Computed values

formula & space group & system & method & remark & highest optical phonon frequency at Γ [cm^-1] & expt. \\
\hline
ZnGeTeO$_{6}$ & P312, #149 & - & r2SCAN & without LO-TO splitting & 710 & - \\
PbCd2ZnSe4 & Pm & -1.2% biaxial strain in the (001) plane & HSE06 & without LO-TO splitting & 208 & - \\
K$_{2}$CoF$_{4}$ & C2/m, #12 & - & r2SCAN+U & without LO-TO splitting & 456 & - \\
TiV3Si2C6 & P3m1 & - & MACE-MPA-0 (machine-learned potential) & without LO-TO splitting & 678 & - \\
VPt & Cmmm & - & PBEsol & without LO-TO splitting & 293 & - \\
CaGa$_{2}$O$_{4}$ & Ama2, #40 & - & r2SCAN & has imaginary modes; without LO-TO splitting & 772 & - \\
Sc$_{3}$NiZn$_{2}$ & P4/mmm, #123 & - & PET-OMat-S (machine-learned potential) & without LO-TO splitting & 242 & - \\
TaNb2Mo5 & I4/mmm & - & PBEsol & without LO-TO splitting & 261 & - \\
CaCu$_{6}$O$_{8}$ & Fm$\bar{3}$m, #225 & - & r2SCAN & without LO-TO splitting & 578 & - \\
Pb$_{2}$Se$_{5}$ & P1, #1 & - & r2SCAN+rVV10 & without LO-TO splitting & 250 & - \\
2H-YCuO$_{2}$ & - & uniaxial strain ∥ [0001]: -0.8% & PBEsol & without LO-TO splitting & 740 & - \\
Zr$_{4}$S$_{2}$Se$_{5}$Te & P3m1, #156 & keeping the Sn$_{4}$S$_{2}$Se$_{5}$Te lattice & rVV10 & without LO-TO splitting & 275 & - \\
Na$_{3}$MoO$_{4}$Cl & P4/nmm, #129 & - & r2SCAN & without LO-TO splitting & 913 & - \\
CsKLuInCl$_{6}$ & R3, #146 & keeping the CsKScInCl$_{6}$ lattice & PBEsol & without LO-TO splitting & 280 & - \\
V2WO6 & P42/mnm & - & r2SCAN+U & without LO-TO splitting & 843 & - \\
In$_{3}$AlPAs$_{3}$ & Pmm2, #25 & pressurized to 4 GPa & LDA & without LO-TO splitting & 421 & - \\
Y$_{3}$AlN$_{4}$ & R3m, #160 & keeping the In$_{3}$AlN$_{4}$ lattice & r2SCAN & without LO-TO splitting & 870 & - \\
Ba$_{4}$O$_{3}$ & P$\bar{4}$3m, #215 & +3.6% biaxial strain parallel to (111) & r2SCAN & without LO-TO splitting & 320 & - \\
Sr$_{2}$Cu$_{2}$GaGe$_{3}$ & Amm2, #38 & - & PET-OMAD-S (machine-learned potential) & without LO-TO splitting & 219 & - \\
Ti$_{4}$TaC$_{4}$ & I4/m, #87 & - & PBEsol & without LO-TO splitting & 678 & - \\
wurtzite LiBr & - & - & r2SCAN & without LO-TO splitting & 340 & LiBr (Fm-3m): highest zone-centre phonon 170 cm⁻¹ (film, far-infrared transmission) \\
CaPd$_{2}$P$_{2}$ & I4/mmm, #139 & - & r2SCAN & without LO-TO splitting & 457 & - \\
CsRb$_{2}$KH$_{4}$ & P4/mmm, #123 & -3% biaxial strain parallel to (001) & HSE06 & without LO-TO splitting & 701 & - \\
NbZrS$_{2}$Te$_{2}$ & Cm, #8 & - & HSE06+D3(BJ) & without LO-TO splitting & 358 & - \\